First-principles data

- Nb2P5 in Pnma: DFT (r2SCAN) B_0 147 GPa
- Hg2(H4TeO6)(H6TeO6)·2H2O in P-1, holes: HSE06 with spin–orbit coupling max. power factor/τ (T = 300 K) 10 ×10¹⁰ W/(m K² s), max. power factor/τ (T = 600 K) 13 ×10¹⁰ W/(m K² s), max. power factor/τ (T = 900 K) 13 ×10¹⁰ W/(m K² s)
- TlFeF4 in P2_1/m: r2SCAN+U volume per atom 16.1 Å³ per atom
- delta-NbNi3: DFT (r2SCAN) cohesive energy E_coh 5.36 eV per atom
- AgCu3Pt2 in P3m1: DFT (LDA) near-Fermi-level density of states (DOS, window half-width ≈ 0.2 eV) 0.367 states/eV per atom
- LaNiAl in P-62m: DFT (r2SCAN) lattice parameter a 7.118 Å, length of lattice vector c 4.108 Å, theoretical density 6.207 g cm⁻³, average nearest-neighbor distance 2.771 Å, smallest first-neighbour distance of lanthanum 2.957 Å, longest La bond length in the first coordination shell 3.684 Å
- Sn2GeTe3 in P-3m1: r2SCAN+rVV10 band-gap shift per unit pressure -83.5 meV/GPa, calculated derivative of the band gap with respect to ln V 4.13 eV, calculated logarithmic volume derivative of the minimum direct bandgap 2.89 eV, hydrostatic bulk modulus 49.5 GPa
- YZrNbN3 in P21/m: hybrid DFT (HSE06) calculated band gap 0.00 eV
- LaYO2 in R-3m: SevenNet-0+D3(BJ) (machine-learned potential) E_form -2.98 eV per atom
- CaZr2N3 in Immm: DFT (r2SCAN) volume per atom 14.5 Å³ per atom
- MgRuPdSn in F-43m: DFT (r2SCAN) D(E_F) with spin-orbit interaction 0.40 per eV per atom
- CaYAgTe3 in Pnma: r2SCAN+rVV10 phonon cutoff frequency 202 cm⁻¹, maximum longitudinal phonon frequency at the Gamma point 202 cm⁻¹, average phonon frequency 109 cm⁻¹, Θ_D from the first moment of the phonon DOS 209 K, width of the largest phonon bandgap 0 cm⁻¹, ZPVE 20.3 meV/atom
- SrRhSi2 in R-3m: DFT (r2SCAN) volume per atom 20.1 Å³ per atom
- C6H18F4O2P2Si in P2_1/c: r2SCAN+rVV10 volume per atom 8.8 Å³ per atom [experimental value: volume = 9.30 Å³/atom (120 K, diffraction)]
- Na2Pb3ZrTe6 in C2/m: r2SCAN+rVV10 DOS-weighted average of E − E_VBM over occupied Te 5s states -10.97 eV, 5p-projected electron count per Te site in the occupied bands 4.6, DOS-weighted average of E − E_VBM over occupied Te 5p states -2.35 eV
- TlCuHfSe3 in Cmcm: hybrid DFT (HSE06) calculated smallest direct gap 1.28 eV